Calculated properties

1. szomolnokite (FeSO4·H2O) [C2/c]: PBE0 computed electronic band gap 5.16 eV
2. cadmium palladium fluoride CdPdF$_6$ [R$\bar{3}$, No. 148], Cd vacancy: r2SCAN with HSE06 band edges (remark: further charges may be stable) acceptor level (0/-) above E$_v$ 1.69 eV, acceptor level (0/-) below E$_c$ 2.39 eV, double acceptor level (-/2-) above E$_v$ 2.31 eV, double acceptor level (-/2-) below E$_c$ 1.77 eV
3. BaAgSbSe3 [P21/m]: MS1 electron effective mass m* 0.30 m_0
4. yttrium boride YB$_4$ [P4/mbm, No. 127]: r²SCAN ω$_p$ (E ∥ a) 2.9 eV, c-axis plasma frequency 4.2 eV
5. CdHg4Se3Te2 [C2], Cl substituting for Se (site 1 of 3), 1 in 9: PBEsol ΔE$_{sub}$ -0.05 eV
6. CdAg$_2$GeSe$_2$Te$_2$ [C2, No. 5]: HSE06 V/N 29.4 A^3/atom
7. CaMgSi [Pnma]: HSE06+SOC intrinsic S at T = 300 K (DOS scattering model) 413 μV/K, intrinsic S at T = 600 K (DOS scattering model) 202 μV/K, intrinsic S at T = 900 K (DOS scattering model) 125 μV/K
8. InSiS$_3$ [P$\bar{3}$1m, No. 162], (0001)-plane biaxial strain: -1%: vdW-DF3-opt2 min. optical phonon freq. at Γ (imag. as negative) 46.98 1/cm
9. LiAg$_2$AsSe$_4$ [I$\bar{4}$, No. 82]: optB88-vdW (remark: doubtful: it includes the strain energy of another functional's geometry) E$_f$ -0.26 eV atom⁻¹
10. Ag6Ge2O7 [P21]: r²SCAN V/N 14.5 A^3/atom; vs observed: volume 14.50 Å³/atom (diffraction)
11. SrS$_2$C$_2$N$_2$ [C2/c, No. 15], S self-interstitial: DD-RSH-CAM double donor level (2+/+) above E$_v$ 1.21 eV, double donor level (2+/+) below E$_c$ 5.32 eV, donor level (+/0) above E$_v$ 1.25 eV, donor level (+/0) below E$_c$ 5.28 eV, acceptor level (0/-) above E$_v$ 4.25 eV, acceptor level (0/-) below E$_c$ 2.27 eV
12. scandium zirconium nitride ScZr$_3$N$_4$ [Pm$\bar{3}$m, No. 221]: r²SCAN V/N 11.9 A^3/atom